DFT results

| Compound | Space group | Case | Method | Remark | Result | experimental value |
|---|---|---|---|---|---|---|
| SrB4S7 | Pmn21 | at 600 K | r²SCAN | - | median mean free path of heat-carrying phonons 4.3 nm; median velocity of the phonons responsible for heat conduction 2.7 km s⁻¹; median τ of heat-carrying phonons 1.8 ps | - |
| Sc2ZrAg6 | C2/m | - | r²SCAN | - | minimum Ag–Ag interatomic distance 2.89 Å; shortest Zr–Ag bond length 2.90 Å; shortest Sc–Ag bond length 2.91 Å | - |
| Zn4Si2O7(OH)2·H2O | Imm2 | - | r²SCAN | - | E_form -1.88 eV per atom | formation enthalpy -3865 kJ/mol for Zn4Si2H4O10 (298.15 K, melt solution calorimetry) |
| C5H5BO4 | P21/c | - | r2SCAN+rVV10 | - | ΔE_hull 308 meV/atom; cohesive energy per atom 5.20 eV per atom; density ρ 1.66 g/cm^3 | - |
| Sc2Rh5InSi2 | P4/mbm | - | r²SCAN | - | theoretical band gap 0.00 eV | - |
| Si39C41 | P-4 | - | HSE06 | - | theoretical band gap 2.20 eV | - |
| arsenopyrite-type iridium pernitride | - | +2.4% biaxial strain in the (010) plane | HSE06 | - | longest N–neighbour distance in the first coordination sphere 1.424 Å; out-of-plane strain normal to (010) -0.635 % | - |
| RbAcSiTe4 | P21/m | - | r2SCAN+rVV10 | - | occupation n_5s per Te atom 1.7; mean energy of the filled tellurium 5s states measured from the valence band edge -10.45 eV; occupation n_5p per Te atom 4.5; mean energy of the filled tellurium 5p states measured from the valence band edge -1.90 eV | - |
| RbAgF5 | C2/m | - | r2SCAN+D3(BJ) | - | E_form -1.70 eV per atom | - |
| Zr4CoAu | P4/mmm | - | r²SCAN | - | shortest Zr–Co bond length 2.80 Å; shortest Zr–Au bond length 2.99 Å | - |
| C14H9F5N2O2 | P21 | - | r2SCAN+rVV10 | - | me* along b 3.4 mₑ | - |
| cobalt diphosphide (CoP2) | P21/c | O on the P site, site 4e at 0.34 0.63 0.13 | r2SCAN with HSE06 band edges | - | zero-phonon line for hole capture in charge state 0 0.54 eV; Franck–Condon shift for hole capture at charge 0 0.14 eV; mean phonon energy ħω for hole capture at q = 0 32 meV; lower-bound Huang-Rhys factor for capture of a hole by the defect with charge 0 4.3; classical energy barrier for hole capture by multiphonon emission at charge 0 0.29 eV; Eem (radiative h⁺ capture, initial charge 0) 0.40 eV | - |
| C14H6AgN7O3 | Cm | - | HSE06 | - | theoretical band gap 2.82 eV | - |
| SrCu2F8 | I422 | - | r2SCAN+SOC | The holes are so heavy that they may hop rather than move in bands, which the calculation assumes | thermoelectric power of the undoped crystal at 900 K -120 μV/K | - |
| Be2InSi2N5 | C2 | (211) surface | r²SCAN | may be polar | γ_surf 2.44 J/m^2 | - |
| Cs2OsO2F4 | C2/m | -1.2% uniaxial strain along [001] | PBEsol | - | lowest ω_opt(Γ) (< 0 if imaginary) 52.48 cm⁻¹ | - |
| strontium zinc oxysulfide (SrZnOS) | P212121 | - | HSE06 | - | theoretical band gap 3.97 eV | - |
| NbMo | Imma | - | AM05 | - | density of states within about 0.2 eV of the Fermi energy 0.583 states/eV per atom; ⟨vF⟩ 6.773 10⁵ m/s; relative energy E_rel vs. the CsCl-type polymorph 7.85 meV/atom | - |
| Co6ZnGaSn4 | P6/mmm | - | PET-OMat-S (machine-learned potential) | - | E_form -0.04 eV per atom | - |
| sodium lutetium sulfide (NaLuS2) | R-3m | Ni on the Lu site | DD-RSH-CAM | - | (0/-) level relative to the valence band maximum 0.49 eV; (0/-) level's depth below the conduction band minimum 3.52 eV | - |
| ordered Mg0.5Zn0.5S | P3m1 | - | r²SCAN | signs depend on the cell's orientation | piezo coefficient d15 8.7 pC/N; piezo coefficient d22 2.9 pC/N; piezo coefficient d31 2.6 pC/N; piezo coefficient d33 -4.9 pC/N | - |
| iron trialuminide (FeAl3) | Cmcm | - | r²SCAN | - | Vzz(Fe) -3.94 ×10²¹ V/m²; Fe quadrupolar asymmetry parameter ηQ 0.05 | - |
| K2Na2Sm4Ta2O13 | C2/c | - | r²SCAN | - | Vzz(K) 1.35 ×10²¹ V/m²; K quadrupolar asymmetry parameter ηQ 0.74; K quadrupolar coupling magnitude 1.96 MHz; highest nuclear quadrupole resonance frequency of potassium 1.07 MHz; Vzz(Na) 0.65 ×10²¹ V/m²; Na quadrupolar asymmetry parameter ηQ 0.18 | - |
| Cs2PbTiO4 | R-3m | - | r²SCAN | - | density ρ 5.09 g/cm^3; decomposition energy ΔEd (compound minus competing phases) 19 meV/atom; cohesive energy per atom 4.79 eV per atom | - |
| TiNi5As | P4/mmm | - | r²SCAN | - | elastic tensor component C11 249 GPa; elastic tensor component C12 158 GPa; elastic tensor component C13 156 GPa; elastic tensor component C33 243 GPa; elastic tensor component C44 80.8 GPa; elastic tensor component C66 101 GPa | - |
| CuV2O6 | P-1 | +1% uniaxial strain along [001] | WC | - | net magnetization 0.11 Bohr magnetons per atom | - |
| Zn2Ge2AsP3 | C2 | Ge on the Zn site | HSE06 | - | (2+/+) level relative to the valence band maximum 1.10 eV; (2+/+) level's depth below the conduction band minimum 0.69 eV; (+/0) level relative to the valence band maximum 1.22 eV; (+/0) level's depth below the conduction band minimum 0.57 eV; (0/2-) level relative to the valence band maximum 1.76 eV; (0/2-) level's depth below the conduction band minimum 0.03 eV | - |
| SrAu2Al3 | C2/m | - | r²SCAN | - | wavelength of the reflectance dip 470 nm; reflectance R(λ_dip) 45 % | - |
| CsGaS2-mC16 | C2/c | - | r2SCAN+rVV10 | - | elastic tensor component C11 25.9 GPa; elastic tensor component C12 12.3 GPa; elastic tensor component C13 15.1 GPa; elastic tensor component C22 28.6 GPa; elastic tensor component C23 8.2 GPa; elastic tensor component C33 61.0 GPa | - |
| ordered W0.75Mo0.25 | P4/nmm | - | EAM (force field) | - | mean atomic volume 15.9 Å³/atom | - |
| cubic C (110) on SrNb2O6 (010) | - | - | r2SCAN+rVV10 with HSE06 band edges | - | Ev(C) - Ev(SrNb2O6) 2.11 eV; Ec(C) - Ec(SrNb2O6) 2.90 eV | - |
| Zr2SiSb3 | P-4m2 | - | PBEsol | - | stiffness matrix element C33 216.3 GPa; stiffness matrix element C44 58.75 GPa; unscreened plasma energy averaged over polarisation directions 3.323 eV; ωp (basal plane) 3.874 eV; unscreened plasma frequency along c 1.762 eV; (ρλ)_avg over directions 26.97 10⁻¹⁶ Ω m² | - |